Formula; Symmetry; System; measured; Theory; Computed band gap [eV]
monoclinic Pd-Cu-Au compound Pd3Cu2Au8; P2/m; -; -; r2SCAN meta-GGA; 0.00
calomel (HgCl); -; -; band gap 3.5 eV; HSE06+D3; 3.48
orthorhombic rubidium silver bromide RbAg2Br3; Cmcm; -; -; GW (G0W0 from HSE06); 4.31
monoclinic Cs2CO3; P21/c; -; -; HSE06 hybrid DFT; 5.08
Sc8CoNi2; C2/m; -; -; r2SCAN meta-GGA; 0.00
orthorhombic Cu2GeO3; Cmc21; -; -; HSE06 hybrid DFT; 1.86
Ca3SeF3; R-3; -; -; HSE06 hybrid DFT; 1.59
hexagonal La-Y-Ga compound LaYGa4; P6/mmm; -; -; r2SCAN meta-GGA; 0.00
tetragonal lithium niobium oxide Li3NbO4; I4/mmm; under 1.5 GPa; -; GW (G0W0 from PBEsol); 2.83
trigonal Ga3P2N; P3m1; -; -; HSE06 hybrid DFT; 0.00
Pa2HfSiN2; I-4m2; -; -; r2SCAN meta-GGA; 0.00
tetragonal strontium hafnium nickel arsenide SrHfNiAs2; I-4m2; -; -; HSE06 hybrid DFT; 0.57
monoclinic C7H8Se; P21; -; -; r2SCAN+D3(BJ)+SOC; 3.35
Cd2Zn2S3Se; Cmm2; -; -; HSE06 hybrid DFT; 2.23
La2SeF2Cl2; R-3m; +2.4% uniaxial strain along [1-100]; -; DD-r2SCANH+SOC; 4.55
hexagonal VMoS2Se2; P-6m2; -; -; HSEsol; 0.00
ZnAl2Se4; Fd-3m; -; ZnAl2Se4 (I-4): band gap 3.52 eV (13 K, optical energy gap); HSE06 hybrid DFT; 2.50
AgCs2SbCl6 double perovskite; Fm-3m; -; -; HSE06 hybrid DFT; 2.23
tetragonal cesium gold bromide Cs3Au2Br7; I4/mmm; -; -; HSE06 hybrid DFT; 0.00
cubic iron aluminum germanide Fe4AlGe; F-43m; -; -; r2SCAN meta-GGA; 0.00
orthorhombic manganese boride Mn3B4; Immm; -; band gap 0 eV (metallic, no gap); PBEsol+DMFT; 0.00
tetragonal strontium iron ruthenium oxide Sr4Fe3RuO12; P4/mmm; -; -; HSE06 hybrid DFT; 0.44
rhombohedral Y8Te3Se3S; R-3m; -; -; r2SCAN+rVV10; 0.00
monoclinic RhSF; P21/c; -; -; HSE06 hybrid DFT; 1.59